Simulation summary

## intermetallic PdSn<sub>2</sub> (Fm-3m), -1.5% [001] uniaxial strain
PBEsol+DMFT results
Sommerfeld coefficient: 2.775 mJ/(mol K²)
observed: PdSn2 (I41/acd): Sommerfeld coefficient = 5.13 mJ/(mol K²) (at low temperatures, from the heat capacity, on a single crystal)

## NbAu4 (I4/m)
PBEsol+DMFT results
Sommerfeld coefficient: 15.115 mJ/(mol K²)

## VZrPt2S8 (P3m1)
PBEsol+DMFT results
Sommerfeld coefficient: 46.90 mJ/(mol K²)

## CV2 (P-3m1), +5.4% shear strain between [0001] and [1-100]
PBEsol+DMFT results
Sommerfeld coefficient: 4.818 mJ/(mol K²)
observed: unstrained VC0.5 (alloy, orthorhombic, Pbcn): Sommerfeld coefficient = 2.27 mJ/(mol K²)

## trigonal intermetallic Pt2NiIrAl6 (P3m1, #156)
PBEsol+DMFT results
Sommerfeld coefficient: 6.92 mJ/(mol K²)

## Nb2GaC MAX phase (P63/mmc), -1.2% biaxial strain in the (11-20) plane
PBEsol+DMFT results
Sommerfeld coefficient: 4.580 mJ/(mol K²)

## hafnium cobalt germanide (HfCoGe<sub>2</sub>) (P4/nmm)
PBEsol+DMFT results
Sommerfeld coefficient: 6.180 mJ/(mol K²)

## intermetallic Sc<sub>3</sub>RuGa<sub>2</sub>Al<sub>3</sub> (P-62m)
PBEsol+DMFT results
Sommerfeld coefficient: 10.296 mJ/(mol K²)